DFT results

Sc₃Co₂Ga (P4/mmm), uniaxial strain ∥ [001]: -1.2% / r²SCAN / average lateral strain 0.349 %
TiMoP₂ (Imm2) / r²SCAN / Ti 3d projected DOS at the Fermi level (states/eV per Ti atom) 0.18 / Mo 4d projected DOS at the Fermi level (states/eV per Mo atom) 0.21 / P 3p projected DOS at the Fermi level (states/eV per P atom) 0.030
Fe₂O(PO₄) (C2/c) / r2SCAN+U / rms vibrational amplitude of iron along a single axis at T = 298 K 0.074 Å / rms vibrational amplitude of phosphorus along a single axis at T = 298 K 0.063 Å / rms vibrational amplitude of oxygen along a single axis at T = 298 K 0.091 Å
(1 0 1) ZnNi₄O₅ surface (C2/m), ZnNi₄O₅ termination above ZnNi₄O₅, from the bulk band edges / r2SCAN+U / CBM depth below vacuum 2.2 eV
A-La₂O₃, v(O) defect, 2d position, fractional coordinates 1/3, 2/3, 0.65 / DD-RSH-CAM (remark: further charges may be stable) / ZPL energy for hole capture by the +1 charge state 4.54 eV / lattice reorganization energy λ (h⁺ capture, initial q = +1) 1.24 eV / ⟨ħω⟩ (h⁺ capture, initial q = +1) 39 meV / lower bound on the Huang–Rhys factor S for hole capture in charge state +1 32.1 / classical activation energy for non-radiative capture of a hole by the defect with charge +1 2.19 eV / photoluminescence peak energy for radiative recombination of a valence-band hole with the defect in charge state +1 3.30 eV
Bi₃AsTe₆ (R3m) / the study of doping limits (r2SCAN+rVV10, against HSE06's band edges) / n-type dopability limit below the conduction-band minimum (CBM) 0.12 eV / p-type pinning energy relative to the VBM 0.11 eV
alpha-Li₂IrO₃ / PBE, Reuss's bound, as under hydrostatic pressure / bulk modulus B 114 GPa [expt.: bulk modulus 106 GPa (single crystal, synchrotron single-crystal XRD to 3.8 GPa)]
Ca3Ni2V3O12 (I-42d) / r2SCAN+U / first-neighbor distance r(V–O) 1.72 Å / first-neighbor distance r(Ni–O) 2.03 Å / first-neighbor distance r(Ca–O) 2.34 Å
Ta2WRe (Cmmm) / r²SCAN / enthalpy of formation -0.2 eV atom⁻¹
ZrV₆Sn₄ (R3̄m), recoil-free γ-ray resonance absorption by tin-119 / r²SCAN / ⟨δ⟩ relative to CaSnO₃ or SnO₂ 1.63 mm/s
MgCdS₂ (R3m) / GGA-PBEsol / lowest Γ-point phonon frequency excluding acoustic modes (imaginary reported as negative) 58.01 1/cm / isotropic average of the lattice thermal conductivity tensor at 300 K 11.86 W m-1 K-1 / lattice thermal conductivity perpendicular to the c axis at 300 K 13.43 W m-1 K-1 / average κL at 300 K (isotopically pure) 12.28 W m-1 K-1
Zr2Pd4GaAl (P-3m1) / r²SCAN / maximum ρλ over the transport axes 16.7 ×10⁻¹⁶ Ω m²
Sc₅Pd₄Pt (P4/mmm) / r²SCAN / Sc 3d projected DOS at the Fermi level (states/eV per Sc atom) 0.63 / Pd 4d projected DOS at the Fermi level (states/eV per Pd atom) 0.19 / Pt 5d projected DOS at the Fermi level (states/eV per Pt atom) 0.22
Ca₂SnS₄ (Cmmm) / r2SCAN+rVV10 / enthalpy of formation -1.6 eV atom⁻¹
hexagonal diamond Sn (P63/mmc) / r²SCAN / Sn 5s electron count per atom (filled states) 1.4 / band center ε_5s − EF of occupied Sn states -7.90 eV / Sn 5p electron count per atom (filled states) 2.6 / band center ε_5p − EF of occupied Sn states -3.03 eV
(1 0 1) Ca₃Ga₂O₆ surface (I4/mmm), 3.7 Å thick / GGA-PBEsol / VBM depth below vacuum 5.6 eV
NaAsS₂ (R3̄m) / vdW-DF-cx (remark: without LO-TO splitting) / highest phonon wavenumber at q = 0 (without LO–TO splitting) 284 1/cm
NbMn₂Pt (P4/mmm) / r²SCAN / magnitude of the spin contribution to the niobium magnetic moment in the presence of SOC 1.26 Bohr magnetons / magnitude of the spin contribution to the manganese magnetic moment in the presence of SOC 3.33 Bohr magnetons / total spin moment (SOC included) 4.97 μB per formula unit
Sr₂RhPtSn₄ (Amm2) / r²SCAN / enthalpy of formation -0.7 eV atom⁻¹
InGaAl2N4 (R-3m), +2% biaxial strain in the (0001) plane / RS-DDH / computed Eg (direct) 3.465 eV
NbGe₂ (P3₂12), Au(Ge) defect, 1 out of 18 / MACE-MPA-0 (machine-learned potential) / ΔE_sub 1.1 eV
TlTaSe₃ (Pnma) / r2SCAN+rVV10 / shear modulus 17 GPa / Young's modulus 44 GPa
Hf₄MnCu (P4/mmm) / r²SCAN / mean local plus induced spin moment per Mn atom 3.59 Bohr magnetons
NbV₄In (F4̄3m) / r²SCAN / D(EF) 1.15 per eV per atom